| Compound | Symmetry | Case | Method | Remark | Result | lab value |
|---|---|---|---|---|---|---|
| Ba3SiS4O | R3m | on the lattice of Ba3GeS4O | SCAN | - | computed minimum direct energy gap 3.317 eV | - |
| ZnInPSe | R3m | - | CAM-B3LYP | - | computed minimum direct energy gap 4.276 eV | - |
| Ti<sub>3</sub>SnO<sub>8</sub> | P2 | uniaxially strained by +1.5% along [100], zero transverse strain | GFN1-xTB (tight binding) | - | computed minimum direct energy gap 1.998 eV | - |
| BeHg<sub>3</sub>S<sub>4</sub> | I-42m | - | PBEsol | - | computed minimum direct energy gap 0.433 eV | - |
| LaNiSb | F-43m | - | HSEsol | - | computed minimum direct energy gap 1.427 eV | - |
| Cd<sub>4</sub>SSe<sub>3</sub> | R3m | - | HSE06 | - | computed minimum direct energy gap 1.558 eV | - |
| BaCdPH | P6<sub>3</sub>mc | - | HSE06 | - | computed minimum direct energy gap 1.990 eV | - |
| wolframite-type ScNbO<sub>4</sub> | P2/c | - | r2SCAN | - | computed minimum direct energy gap 4.044 eV | band gap 4.8 eV (monoclinic wolframite-type, powder, UV-vis diffuse reflectance) |
| CI<sub>4</sub> | I-42m | -1.6% [110] uniaxial strain | LDA | - | computed minimum direct energy gap 0.666 eV | - |
| SiGe | R-3m | - | GFN1-xTB (tight binding) | doubtful: the gap is so narrow that the bands may be crossed or inverted | computed minimum direct energy gap 0.111 eV | - |
| Cs<sub>2</sub>Cd<sub>2</sub>BrCl<sub>5</sub> | Cm | - | r2SCANh+SOC | - | computed minimum direct energy gap 4.322 eV | - |
| Se<sub>2</sub>O | C2 | - | HSE06+D3 | doubtful: it relaxed to a cell whose proportions differ from the given one's by over 8% | computed minimum direct energy gap 2.833 eV; shear modulus (VRH average) 10.21 GPa; isotropic Young's modulus in the Voigt–Reuss–Hill (VRH) scheme 25.26 GPa; Voigt-Reuss-Hill Poisson ratio ν<sub>VRH</sub> 0.237; aggregate compressional wave velocity V<sub>P</sub> 2.610 km s⁻¹; polycrystalline transverse sound velocity 1.532 km s⁻¹ | - |
| HfSnO4 | Cmmm | - | SCAN | - | computed minimum direct energy gap 2.956 eV | - |
| HgZn2In2O6 | R3m | - | r2SCANh | - | computed minimum direct energy gap 1.067 eV | - |
| CsO<sub>3</sub>Cl | R3m | - | MGGAC | - | computed minimum direct energy gap 6.394 eV | - |
| K<sub>2</sub>Pt | Fm-3m | - | HSE06 | - | computed minimum direct energy gap 2.225 eV | - |
| Al4TeSeS2 | R3m | at 2 GPa | DD-r2SCANH | - | computed minimum direct energy gap 2.541 eV | - |
| Sb<sub>2</sub>SSe<sub>2</sub> | Cc | - | TPSSh | - | computed minimum direct energy gap 1.398 eV | Sb2SSe2 (alloy, Pnma): band gap 1.25 eV (nanostructure, optical absorption) |
| K2TaNbO6 | Imm2 | - | HISS | - | computed minimum direct energy gap 4.283 eV | - |
| Na2YLaO4 | P2/m | - | OFR2 | - | computed minimum direct energy gap 4.239 eV | - |
| Ti<sub>3</sub>Si<sub>2</sub>GeN<sub>8</sub> | Cm | at a pressure of 10 GPa | DD-r2SCANH | - | computed minimum direct energy gap 2.301 eV | - |
| HP-clinoenstatite MgSiO<sub>3</sub> | - | biaxial ε<sub>∥</sub> = -1%, (100) plane | mBEEF | - | computed minimum direct energy gap 6.030 eV | unstrained MgSiO3 (enstatite, Pbca): band gap 8.8 eV (300 K, normal-incidence specular reflectance) |
| C<sub>7</sub>H<sub>8</sub>As<sub>2</sub>O<sub>2</sub> | Cc | - | r2SCAN+rVV10 | - | computed minimum direct energy gap 0.953 eV | - |
| β-Mg<sub>2</sub>Si | - | +1.2% [001] uniaxial strain | LDA | - | computed minimum direct energy gap 1.910 eV | unstrained Mg2Si (Fm-3m): smallest direct gap 2.17 eV (roughly, at 77 K, by reflectivity) |
| ZnHgSi<sub>2</sub>O<sub>6</sub> | R3 | - | LDA | - | computed minimum direct energy gap 1.895 eV | - |
| CTl<sub>4</sub>Cl<sub>6</sub>O | R3m | - | HSE06 | - | computed minimum direct energy gap 1.854 eV | - |
| K<sub>2</sub>Rb<sub>2</sub>SSe | P4mm | - | HSE06 | - | computed minimum direct energy gap 2.657 eV; median optical transition energy 6.580 eV | - |
| Mg2Cd4Se5S | P1 | - | r2SCANh | - | computed minimum direct energy gap 2.280 eV | - |
| GaAl<sub>2</sub>As<sub>3</sub> | P6<sub>3</sub>mc | - | r2SCAN0 | - | computed minimum direct energy gap 2.994 eV | - |
| CaMgBiBr | R-3m | on the lattice of CaMgBiI | evGW0@r2SCAN | - | computed minimum direct energy gap 2.294 eV | - |
| Mo2VReTe8 | Imm2 | - | GW (G₀W₀@r2SCAN) | - | computed minimum direct energy gap 1.086 eV | - |
| InSbTe<sub>3</sub> | P2<sub>1</sub>/m | using the BiSbTe<sub>3</sub> cell parameters | PBEsol | doubtful: the gap is so narrow that the bands may be crossed or inverted | computed minimum direct energy gap 0.433 eV | - |